Computed values

PBEsol+DMFT gives V5Ru3 in Cmmm an electronic heat capacity coefficient γ of 16.032 mJ/(mol K²).
PBEsol+DMFT predicts that YCo2P2 in I4/mmm has an electronic heat capacity coefficient γ of 23.255 mJ/(mol K²).
PBEsol+DMFT predicts that WCr2PtC in P4/mmm (-0.5% biaxial strain in the (001) plane) has an electronic heat capacity coefficient γ of 19.390 mJ/(mol K²).
PBEsol+DMFT gives Hf2TaNbS8 in P3m1 an electronic heat capacity coefficient γ of 12.40 mJ/(mol K²).
PBEsol+DMFT gives CoNi2Zn in P4/mmm an electronic heat capacity coefficient γ of 66.04 mJ/(mol K²).
PBEsol+DMFT gives a (100)-oriented film of Mn4GaAl (approximately 8 Å in thickness, {110}-oriented in the parent tetragonal frame, silicon in place of the outermost aluminum) an electronic heat capacity coefficient γ of 21.672 mJ/(mol K²).
PBEsol+DMFT gives Mg3Y4Co2 in P2/m (-0.75% uniaxial strain along [100]) an electronic heat capacity coefficient γ of 22.230 mJ/(mol K²).
PBEsol+DMFT gives NbCo2Si2 in I4/mmm an electronic heat capacity coefficient γ of 6.525 mJ/(mol K²).
PBEsol+DMFT gives CoNi2In3 in P-3m1 an electronic heat capacity coefficient γ of 19.770 mJ/(mol K²).
PBEsol+DMFT gives SrCo2Sb2(100) surface in I4/mmm (d_slab = 8.6 Å) an electronic heat capacity coefficient γ of 36.690 mJ/(mol K²).
PBEsol+DMFT gives V2CGe in P63/mmc an electronic heat capacity coefficient γ of 8.116 mJ/(mol K²). Experiment gives it a Sommerfeld coefficient of 19 mJ/(mol K²) (MAX phase, low-temperature heat capacity).
PBEsol+DMFT predicts that TaW6Ru in P4/mmm has an electronic heat capacity coefficient γ of 13.352 mJ/(mol K²).
PBEsol+DMFT gives FeCoSi in P63/mmc (on the lattice of FeCoGa) an electronic heat capacity coefficient γ of 106.20 mJ/(mol K²).
PBEsol+DMFT gives CoPtAs in F-43m (in the CoNiAs lattice) an electronic heat capacity coefficient γ of 6.057 mJ/(mol K²).
PBEsol+DMFT predicts that TiTaAl2 in P2/m has an electronic heat capacity coefficient γ of 10.084 mJ/(mol K²).
PBEsol+DMFT gives Y4PdAu2Zn in R-3m (ε_[11-20] = -2%, uniaxial) an electronic heat capacity coefficient γ of 9.408 mJ/(mol K²).
PBEsol+DMFT gives LaNiO3 in R-3c (-1.5% biaxial strain in the (0001) plane) an electronic heat capacity coefficient γ of 8.775 mJ/(mol K²). Experimentally, LaNiO3 (R-3c) has a Sommerfeld coefficient of 11.7 mJ/(mol K²) (on a single crystal).
PBEsol+DMFT predicts that Co13Sn3 in Pm-3m has an electronic heat capacity coefficient γ of 345.0 mJ/(mol K²).
PBEsol+DMFT predicts that WRuCu in I4mm has an electronic heat capacity coefficient γ of 8.133 mJ/(mol K²).
PBEsol+DMFT gives LaTiPt2Zn in I-4m2 ((100)-plane biaxial strain: +0.75%) an electronic heat capacity coefficient γ of 14.965 mJ/(mol K²).
PBEsol+DMFT predicts that vanadium disulfide (VS2) in P4_2/mnm ([001], [110] shear strain component = +2.25%) has an electronic heat capacity coefficient γ of 9.387 mJ/(mol K²).
PBEsol+DMFT gives ruthenium monoboride(100) surface (RuB) in Immm (d_slab = 4.3 Å) an electronic heat capacity coefficient γ of 4.682 mJ/(mol K²).
PBEsol+DMFT predicts that RhPd4Ni4 in I4/mmm has an electronic heat capacity coefficient γ of 110.61 mJ/(mol K²).
PBEsol+DMFT predicts that K3MoSe4 in I-43m (in the K3MoS4 lattice) has an electronic heat capacity coefficient γ of 22.624 mJ/(mol K²).